First-principles data

crystal & symmetry & case & observed & theory & remark & calculated energy band gap [eV] \\
\hline
Cs2Be2F7 & C2/m & - & - & HSE06 & - & 0.00 \\
triclinic HgGaBr$_4$ & P$\bar{1}$ & (001) biaxial strain, ε = +4.5% & - & HSE06+D3 & - & 3.48 \\
Th2S3-type Ti$_2$O$_3$ & Pnma & - & Ti2O3 (corundum, R-3c): band gap = 0.1 eV (approximate, low-temperature insulating phase) & r²SCAN & - & 0.27 \\
orthorhombic MgGaSnS$_4$ & Imma & - & - & HSE06 & - & 0.00 \\
Ti3Br7Cl & Cm & - & - & HSE06 & - & 1.08 \\
scheelite-type CaMoO$_4$ & - & - & band gap = 4.76 eV (single crystal, optical absorption edge) & DD-r2SCANH with spin-orbit coupling & - & 6.34 \\
CeCuOTe & P4/nmm & - & - & GGA-PBEsol & - & 0.00 \\
orthorhombic Mn$_3$Ga$_2$Al & Cmmm & +1.5% [010]/[001] shear strain & - & HSE06 & - & 0.00 \\
hexagonal NbCo & P6$_3$/mmc & (10$\bar{1}$0) surface, t$_{film}$ = 8.6 Å & - & GGA-PBEsol & - & 0.00 \\
monoclinic ordered In$_{0.5}$Ga$_{0.5}$PO$_4$ & C2 & - & - & PBE0 & - & 6.45 \\
hexagonal ScCo$_3$B$_2$ & P6/mmm & - & - & HSE03 & doubtful: it relaxed to a cell whose proportions differ from the given one's by over 8% & 0.00 \\
NbVGaC & P-3m1 & - & - & r²SCAN & - & 0.00 \\